Computed values

Compound; Space group; Method; Calculated band gap [eV]; experiment
WZrLu2O8; I-42m; HSE06; 4.38; -
BiPbO2I; Cmcm; HSE06; 2.72; BiPbO2I (alloy, I4/mmm): band gap 2.2 eV (absorption edge in diffuse reflectance at ambient pressure)